First-principles data

Formula; Symmetry; System; Theory; Refractive index at λ = 589 nm from the Bethe–Salpeter equation; experimental value
YBiO2I2; No. 99; +1% isotropic strain within the (001) plane; G0W0+BSE; 2.538; -
Na3LiSr2O4; No. 8; +2% isotropic strain within the (100) plane; HSE06+BSE; 1.964; -
Li2H6PtO6; No. 147; -0.75% isotropic strain within the (0001) plane; G0W0+BSE; 1.818; -
Y2PtZnO6; No. 148; -; HSE06+BSE; 2.331; -
vacancy-ordered double perovskite rubidium chloroplatinate; No. 225; +1% isotropic strain within the (001) plane; G0W0+BSE; 1.833; unstrained Rb2PtCl6 (Fm-3m): refractive index 1.817 (powder, at 589 nm, grain immersion in white light)
Ba2ScTaO6; No. 87; constrained to the Sr2ScTaO6 lattice; HSE06+BSE; 2.249; -
Zn4AsPN6; No. 8; +2% isotropic strain within the (010) plane; HSE06+BSE; 2.428; -
KHBr2; No. 140; shear strain of +3% between the [001] and [100] directions; G0W0+BSE; 1.772; -